Calculated properties

According to r²SCAN, orthorhombic Ga$_{3}$Ca$_{4}$Si [Pmm2] has a phonon-limited resistivity along the most conductive direction at 300 K of 28.95 uOhm cm.

According to r²SCAN, the (11$\bar{2}$0) surface of rhombohedral ScSbO$_{3}$ [R3m] has an E$_{surf}$ of 1.1 J m⁻².

At the r²SCAN+rVV10 level, Au(001) on BaO-ended BaZrO3(001) (cubic perovskite structure) (remark: this method failed a lab check: a work of adhesion's change between two substrates) shows an ideal work of separation of 0.900 J m⁻², a W$_{ad}$ (capped at 2γ_metal) of 0.902 J m⁻² and a wetting angle of 111 degrees.

According to r²SCAN+rVV10, monoclinic SnHgCu$_{2}$Te$_{2}$S$_{2}$ [C2] has a crystal density of 6.33 g/cc, a formation energy with respect to competing phases of 53 meV atom⁻¹ and a crystal binding energy relative to isolated atoms of 3.21 eV/atom.

According to r²SCAN, pyrite-type NiS$_{2}$ [Pa$\bar{3}$] has a B$_{0}$ of 94 GPa. As measured, it has a bulk modulus of 109 GPa (vaesite, isothermal, linear P-V fit to 4 GPa, static compression).

At the HSE06 level, BaNb2O6 [C2/m] shows a calculated direct band gap of 5.14 eV and a bandgap calculated with spin–orbit coupling (SOC) of 4.99 eV. In experiments on BaNb2O6 (C2221), the band gap is 3.84 eV (powder, diffuse reflectance) and the band gap is 3.77 eV (powder, diffuse reflectance).

According to r²SCAN, rhombohedral Al$_{7}$Au$_{3}$Er [R$\bar{3}$c] (remark: without LO-TO splitting) has a highest phonon wavenumber at q = 0 (without LO–TO splitting) of 371 1/cm.

At the r²SCAN level, the (031) surface of orthorhombic Ni$_{3}$B [Pnma] (treated as non-magnetic) shows a vacuum work function of 5.1 eV.

According to r²SCAN, cubic InCuMgLa [F$\bar{4}$3m] has a nearest-neighbour bond length d(La–In) of 3.13 Å and a nearest-neighbour bond length d(Mg–Cu) of 3.13 Å.

At the r²SCAN+rVV10 level, monoclinic Bi$_{3}$SmS$_{6}$ [P2$_{1}$/m] (remark: 4f levels left out) shows an energy above the ground-state hull of 7 meV atom⁻¹, a crystal density of 6.35 g/cc and a formation energy E$_{f}$ calculated with spin–orbit coupling (SOC) of -0.862 eV/atom.

At the r²SCAN+U level, tetragonal Fe$_{2}$La$_{2}$SrO$_{7}$ [I4mm] shows a ratio of bulk modulus to shear modulus of 1.95, a speed of longitudinal sound waves of 6.58 km s⁻¹, a v$_{t}$ of 3.63 km s⁻¹, an average sound velocity of 4.05 km s⁻¹, a θ$_{D}$ of 513 K and a κ$_{L}$,min of 1.4 W m⁻¹ K⁻¹.

At the r²SCAN with HSE06 band edges level, a H interstitial defect in tetragonal CuPN$_{2}$ [I$\bar{4}$2d] (remark: further charges may be stable) shows a zero-phonon line for hole capture in charge state -1 of 2.17 eV, a Franck-Condon shift d$_{FC}$ for capture of a hole by a center of charge -1 of 0.76 eV and a photoluminescence peak energy for radiative recombination of a valence-band hole with the defect in charge state -1 of 1.40 eV.

At the r²SCAN level, hexagonal SnNi$_{6}$Mn [P$\bar{6}$m2] shows an electronic density of states at the Fermi level N(E$_{F}$) of 0.84 per eV per atom.

At the SevenNet-0 (machine-learned potential) level, orthorhombic Na$_{8}$Rb$_{2}$Cs$_{2}$As$_{3}$P [Fmm2] (remark: doubtful: it relaxed to a cell whose proportions differ from the given one's by over 8%) shows a transverse wave speed c$_{T}$ in a polycrystalline solid of 1.726 km s⁻¹ and a Debye temperature from elastic constants of 175.5 K.

At the RPA@PBEsol level, hexagonal AlMnNb [P6$_{3}$/mmc] (ferromagnetic) (remark: doubtful: it includes the strain energy of another functional's geometry) shows a formation energy per atom of -0.2 eV/atom.

At the r²SCAN+rVV10 level, the (110) surface of tetragonal AlNaTe$_{2}$ [I4/mcm] shows a surface ionization potential of 4.1 eV.